DFT results

r²SCAN+D4 gives AlSiS [R-3m] a K0 of 41 GPa. r²SCAN predicts that FeNi2Zn [P4/mmm] has a K0 of 176 GPa. r²SCAN+U predicts that NiFe2(PO4)2 [P21] has a K0 of 102 GPa. LDA gives MgTi3C [Pm-3m] a K0 of 148 GPa. HSE gives RhCdIn [Imma] a K0 of 103 GPa. r²SCAN+U+rVV10 gives brownmillerite-type Sr2Fe2O5 [Ima2] a K0 of 132 GPa. r²SCAN+rVV10 gives PtP2O6F2 [P-3] a K0 of 35 GPa. r²SCAN+U predicts that ZnNiPdF6 [P-31c] has a K0 of 103 GPa. r²SCAN+rVV10 predicts that AgAlTeS [Cc] has a K0 of 59 GPa. r²SCAN gives MnCoRuSn [Pmmm] a K0 of 162 GPa. r²SCAN gives Sc8AsP3Te4 [R-3m] a K0 of 82 GPa. r²SCAN+rVV10 gives BaAg2SnTe3Se [P1] a K0 of 30 GPa. MACE-MPA-0 (machine-learned potential) predicts that Ti3Fe2Pd [P4/mmm] has a K0 of 146 GPa. r²SCAN predicts that Bi2O2(SeO4) [Ccce] has a K0 of 109 GPa. HSE predicts that ScNiZnAl [F-43m] has a K0 of 113 GPa. SevenNet-0 (machine-learned potential) gives CrPt2Ni [P4/mmm] a K0 of 197 GPa. r²SCAN+rVV10 gives arsenic monosulfide (AsS) [Pbcn] a K0 of 24 GPa. Experimentally, AsS (P21/c) has a bulk modulus of 10.5 GPa (single crystal, hydrostatic single-crystal X-ray diffraction to 5.4 GPa). GGA-PBEsol predicts that CaTiV2O8 [I-4m2] has a K0 of 146 GPa. RPBE predicts that IrAs3 [Im-3] has a K0 of 122 GPa. Experiment gives it a bulk modulus of 150 GPa (skutterudite). r²SCAN predicts that Cd3In2Se6 [R3] has a K0 of 32 GPa. r²SCAN+rVV10 gives C15H22O [P21] a K0 of 12 GPa. r²SCAN+U predicts that Zn3CoO4 [P3m1] has a K0 of 149 GPa. r²SCAN+U predicts that Sr5Cu2O8 [I4/mmm] has a K0 of 106 GPa. r²SCAN gives Li3MgHf12N16 [Immm] a K0 of 244 GPa. PET-OMat-S (machine-learned potential) predicts that W4Ni9 [R-3m] has a K0 of 249 GPa. GGA-PBEsol gives La2C [R-3m] a K0 of 37 GPa. PET-OMat-S (machine-learned potential) gives NiCu2Sn4 [C2/m] a K0 of 79 GPa. r²SCAN gives NiPd5Se8 [F-43m] a K0 of 98 GPa. r²SCAN gives LaCO [C2/m] a K0 of 93 GPa. r²SCAN+rVV10 gives antimony telluroiodide (SbTeI) [C2/m] a K0 of 20 GPa. r²SCAN gives ScMg3Pd3 [R3m] a K0 of 85 GPa. r²SCAN gives Be4Ge5Sb6Te [F-43m] a K0 of 59 GPa.